Calculations on orthorhombic Nd₆N₃S₄Cl in Pnma with HSE06 (remark: 4f levels left out) yield a calculated smallest valence-to-conduction band separation at the same k-point of 1.97 eV.
With HSE06, we obtain for K2CuTaSe4 in Fddd a calculated smallest valence-to-conduction band separation at the same k-point of 2.96 eV, a calculated E_g (with SOC) of 2.84 eV and a calculated smallest direct gap including spin–orbit coupling (SOC) of 2.93 eV.
With HSE06, we obtain for monoclinic tantalum rhenium oxide TaReO₆ in P2₁ a calculated smallest valence-to-conduction band separation at the same k-point of 2.49 eV.
Calculations on orthorhombic magnesium rhenium nitride MgRe₂N₄ in Pnnm with HSE06 yield a calculated smallest valence-to-conduction band separation at the same k-point of 2.64 eV and a calculated E_g (with SOC) of 0.82 eV.
With r²SCAN+D4, we obtain for reedmergnerite (NaSi₃BO₈) a calculated smallest valence-to-conduction band separation at the same k-point of 6.18 eV.
With HSE06, we obtain for orthorhombic K₃NaP₂O₇ in C222₁ a calculated smallest valence-to-conduction band separation at the same k-point of 6.44 eV and a calculated E_g (with SOC) of 6.41 eV.
With HSE06, we obtain for orthorhombic rubidium thallium bromide RbTl₂Br₃ in Immm a calculated smallest valence-to-conduction band separation at the same k-point of 3.66 eV, a calculated E_g (with SOC) of 3.36 eV and a calculated smallest direct gap including spin–orbit coupling (SOC) of 3.36 eV.
Calculations on Tl2HgSiSe4 in I-42m with HSE06 yield a calculated smallest valence-to-conduction band separation at the same k-point of 1.32 eV, a calculated E_g (with SOC) of 1.10 eV and a calculated smallest direct gap including spin–orbit coupling (SOC) of 1.10 eV.
Calculations on tetragonal Ag₂AlBSe₄ in I4̄ with GW (G₀W₀@r²SCAN) yield a calculated smallest valence-to-conduction band separation at the same k-point of 2.58 eV, a quasiparticle weight at the valence band maximum of 0.78, a quasiparticle renormalization factor Z at the CBM of 0.80, a calculated E_g (with SOC) of 2.55 eV and a calculated smallest direct gap including spin–orbit coupling (SOC) of 2.55 eV.
Calculations on Mn3(PO4)2 in P21/c with HSE06 yield a calculated smallest valence-to-conduction band separation at the same k-point of 4.64 eV.
When AgBiP2Se6 (R-3) is measured, the smallest direct gap is 1.67 eV (at 20 K, by thermoreflectance, on a thin flake). With HSE06, we obtain for rhombohedral AgBiP₂Se₆ in R3̄ a calculated smallest valence-to-conduction band separation at the same k-point of 2.44 eV.
Calculations on wolframite-type manganese molybdate in P2/c with GW (G₀W₀@r²SCAN) yield a calculated smallest valence-to-conduction band separation at the same k-point of 2.21 eV, a calculated E_g (with SOC) of 2.09 eV, a quasiparticle weight at the valence band maximum of 0.68 and a quasiparticle renormalization factor Z at the CBM of 0.72.
With HSE06, we obtain for monoclinic rubidium potassium ruthenium oxide Rb₂K₃RuO₆ in C2/m a calculated smallest valence-to-conduction band separation at the same k-point of 1.50 eV.
Calculations on TlPu(AsO4)2 in C2/m with HSE06 yield a calculated smallest valence-to-conduction band separation at the same k-point of 1.94 eV.
With HSE06, we obtain for tetragonal magnesium protactinium fluoride MgPaF₆ in I4/m a calculated smallest valence-to-conduction band separation at the same k-point of 3.90 eV.
With MS2, we obtain for tetragonal rubidium dihydrogen phosphate a calculated smallest valence-to-conduction band separation at the same k-point of 5.96 eV.
With HSE06, we obtain for AuRuF6 in R-3 a calculated smallest valence-to-conduction band separation at the same k-point of 1.04 eV.
With r²SCAN+U, we obtain for Mg₃Cr₂Si₃O₁₂ garnet a calculated smallest valence-to-conduction band separation at the same k-point of 4.00 eV.
With HSE06, we obtain for monoclinic BeICl in C2/m a calculated smallest valence-to-conduction band separation at the same k-point of 6.07 eV, a calculated E_g (with SOC) of 5.72 eV and a calculated smallest direct gap including spin–orbit coupling (SOC) of 5.84 eV.
Calculations on CdSiN2 in Pna21 with GW (G₀W₀@r²SCAN) yield a calculated smallest valence-to-conduction band separation at the same k-point of 3.58 eV, a quasiparticle weight at the valence band maximum of 0.78, a quasiparticle renormalization factor Z at the CBM of 0.82, a calculated E_g (with SOC) of 3.02 eV and a calculated smallest direct gap including spin–orbit coupling (SOC) of 3.58 eV.
With r2SCAN, we obtain for Ba2CrRuO6 in R-3m a calculated smallest valence-to-conduction band separation at the same k-point of 0.91 eV.
Calculations on Ba2B6O9(OH)4 in P21 (on the r2SCAN structure) with G₀W₀@r²SCAN, plus r²SCAN's shift by spin-orbit coupling yield a calculated smallest valence-to-conduction band separation at the same k-point of 8.69 eV.
Measurements on MgWO4 (P2/c) find a band gap of 4.06 eV (wolframite, monoclinic) and a band gap of 4.06 eV (wolframite, direct, optical absorption). With HSE06, we obtain for wolframite-type MgWO4 in P2/c a calculated smallest valence-to-conduction band separation at the same k-point of 4.94 eV and a calculated E_g (with SOC) of 4.86 eV.
With HSE06, we obtain for orthorhombic CaHf(PO₄)₂ in Pnma a calculated smallest valence-to-conduction band separation at the same k-point of 7.19 eV, a calculated E_g (with SOC) of 7.07 eV and a calculated smallest direct gap including spin–orbit coupling (SOC) of 7.16 eV.
Calculations on orthorhombic terbium(III) telluride (Tb₂Te₃) in Fddd with r²SCAN+rVV10 (remark: 4f levels left out) yield a calculated smallest valence-to-conduction band separation at the same k-point of 0.77 eV, a calculated E_g (with SOC) of 0.46 eV and a calculated smallest direct gap including spin–orbit coupling (SOC) of 0.46 eV.
With HSE06, we obtain for monoclinic cesium promethium dysprosium selenide Cs₃Pm₂DySe₆ in C2/m (remark: 4f levels left out) a calculated smallest valence-to-conduction band separation at the same k-point of 2.97 eV.
With r2SCAN, we obtain for Cu4ZrO4 in P-1 a calculated smallest valence-to-conduction band separation at the same k-point of 0.71 eV.
With HSE06, we obtain for Pd2RhO6 in P42/mnm a calculated smallest valence-to-conduction band separation at the same k-point of 0.48 eV.
Calculations on Ba5Bi3 in P63/mcm with HSE06 yield a calculated smallest valence-to-conduction band separation at the same k-point of 0.20 eV.
With HSE06, we obtain for monoclinic BaSrErTaO₆ in Cm (remark: 4f levels left out) a calculated smallest valence-to-conduction band separation at the same k-point of 5.37 eV and a calculated E_g (with SOC) of 5.21 eV.
With HSE06+D3, we obtain for tetragonal Ag₂ZnGeTe₄ in I4̄ a calculated smallest valence-to-conduction band separation at the same k-point of 1.05 eV, a density of 6.17 g/cm^3 and an energy relative to the most stable decomposition products of 20 meV per atom.
As measured, As2TeSe2 (amorphous) has an optical gap of 1.0 eV (298 K, glass; edge at 15% transmission, 0.178 cm thick (absorption about 8 cm-1), optical transmission). Calculations on As2TeSe2 in P21/c with HSE06 yield a calculated smallest valence-to-conduction band separation at the same k-point of 2.08 eV and a calculated E_g (with SOC) of 1.85 eV.